According to r2SCAN, Hf3C2O (space group C2/m) has an absorptive part of the interband relative permittivity at 0.5 eV of 48, an absorptive part of the interband relative permittivity at 0.75 eV of 31, an absorptive part of the interband relative permittivity at 1 eV of 34, an absorptive part of the interband relative permittivity at 1.25 eV of 25, an absorptive part of the interband relative permittivity at 1.5 eV of 12 and an absorptive part of the interband relative permittivity at 2 eV of 7.4.
According to r2SCAN, LaPrCu2O2S2 (space group P4mm) (remark: 4f levels left out) has an energy above the hull (EAH) of 3 meV atom⁻¹ and a D_calc of 6.23 g cm⁻³.
At the r2SCAN+U level, Ba2CoSi2O7 (space group P-42_1m) (at 600 K) shows a Λ_median of heat-carrying phonons of 22 nm, a median heat-carrier speed of 2.5 km s⁻¹ and a median phonon lifetime (heat-carrying modes) of 9.1 ps.
At the LDA level, SrPtWO6 (space group P312) shows a θ_D^el of 320.7 K.
According to r2SCAN+rVV10 shifted to the HSE06 gap, CuSO3 (space group C2/m) has a refractive index at 589 nm at 6° to the c axis of 1.96, a 589 nm index of refraction with vibration direction approximately normal to (100) of 2.21 and a RI at 589 nm (along b) of 2.26.
According to r2SCAN+rVV10 with HSE06 band edges, a tantalum dopant on a hafnium site in 1T-HfS2 has an emission FWHM at 300 K for hole capture in charge state 0 of 0.30 eV.
According to r2SCAN, Y2Pd3ZnGa4 (space group P-4m2) has an unscreened plasma frequency of 5.16 eV, a root mean square (RMS) electron velocity on the Fermi surface of 5.76 ×10⁵ m/s, a ρ_0 × λ of 11.4 ×10⁻¹⁶ Ω m², a smallest intraband plasma frequency of 3.34 eV, a max. plasma freq. of 5.86 eV and an electrical resistivity times electron mean free path (ρ·λ) for transport along the best axis of 8.93 ×10⁻¹⁶ Ω m².
According to r2SCAN, CuVS2 (space group R3m) has a magnitude of e²qQ/h at the V site of 3.78 MHz and a max. NQR freq. (V) of 0.784 MHz.
At the PET-OMat-S (machine-learned potential) level, Ni2CuIn (space group Fm-3m) (remark: without LO-TO splitting) shows an ω_max(Γ) of 224 cm^-1.
At the r2SCAN+rVV10 level, C32H36N2O4S2 (space group P-1) shows an E(VB) − E(VB−1) of 0.86 eV.
At the r2SCAN level, Pd5PtCu6 (space group Cmmm) shows a colour parameter L* of 82, a CIELAB a* of 0.00, a b* (CIELAB color) of 4 and a CIE 1976 a,b chroma of 4.
At the MACE-MPA-0 (machine-learned potential) level, TiNi2Pb (space group Fm-3m) (remark: without LO-TO splitting) shows an ω_max(Γ) of 154 cm^-1.
At the TM level, a chlorine dopant on an oxygen site (4-fold site) in NiCu3O6 (space group Cmmm) (1 in 18) (remark: doubtful: it includes the strain energy of another functional's geometry) shows an energy of substitution of 0.9 eV.
At the HISS level, Ag2FeBr4 (space group Cmmm) shows a magnetic moment per atom of 0.6 Bohr magnetons per atom.
At the PET-OMat-S+D3(BJ) (machine-learned potential) level, a neutral phosphorus self-interstitial in Al5P4Sb (space group I-4) (40-atom cell, from the pure elements) shows a formation enthalpy of 2.5 eV.
According to r2SCAN, Cu 2p core electrons in Sr3Cu3(PO4)4 (space group P2_1/c) (reference: copper, in space group 225) (remark: Divalent Cu's line probably comes out about 1.5 eV too low, so even the shift's sign may be wrong) has a core-level binding energy shift due to initial-state effects of -0.65 eV.